crystal; symmetry; method; remark; compression modulus [GPa]; observed
rhombohedral MgCuAu4Zn2; R-3m, no. 166; r2SCAN; -; 127; -
AsSe; Pbcn; r2SCAN+D4; -; 22; -
NaLi3Ag2BiSb; P-4m2; r2SCAN; -; 46; -
orthorhombic TaV3C; Pnma, no. 62; r2SCAN; -; 247; -
SrLa4P5; Immm; r2SCAN+rVV10; -; 70; -
TeS; P3121; r2SCAN+D4; -; 18; -
rhombohedral MnFeVSb2(PO4)6; R3, no. 146; r2SCAN+U; -; 74; -
cubic Zr2MoRh; Fm-3m, no. 225; r2SCAN; -; 168; -
rhombohedral Hf2PSe; R3m, no. 160; r2SCAN; -; 129; -
monoclinic SrLa3Cu4O10; Pm, no. 6; r2SCAN; -; 134; -
orthorhombic Ti6TaBi; Amm2, no. 38; r2SCAN; -; 111; -
Mn3Sn; P63/mmc; HSE06+D3; "D3 may have made this false; near a switch in D3"; 74; bulk modulus 64.5 GPa (hexagonal kagome, antiferromagnetic, single crystal, 300 K, resonant ultrasound spectroscopy)
monoclinic Sr4Pd5ZnP6; C2/m, no. 12; r2SCAN; -; 89; -
hexagonal NiWP2; P63/mmc, no. 194; HSE06; -; 212; -
monoclinic Mg2Zn3CdSe4Te2; Cm, no. 8; PET-OMAD-S (machine-learned potential); -; 48; -
BaCN2; R-3m; r2SCAN+rVV10; -; 66; BaCN2 (tetragonal, I4/mcm): bulk modulus 69 GPa (powder, 300 K, high-pressure synchrotron X-ray diffraction in diamond anvil cell)
rhombohedral MgV3Si2O8; R-3m, no. 166; r2SCAN+U; -; 199; -
VB; Pnma; r2SCAN; -; 287; -
triclinic C14H28Cu2O20; P-1, no. 2; r2SCAN+rVV10; -; 34; -
orthorhombic K2CuP; Cmcm, no. 63; r2SCAN+rVV10; -; 28; -
orthorhombic HfNb2Fe6Sn3; Immm, no. 71; r2SCAN; -; 142; -
ZnTeO4; P2/c; r2SCAN+rVV10; -; 156; -
zincblende CoO; -; r2SCAN+U; -; 144; CoO (Fm-3m): bulk modulus 183.3 GPa (298 K, adiabatic)
triclinic C6H20CuNiO16; P-1, no. 2; r2SCAN+U+rVV10; -; 29; -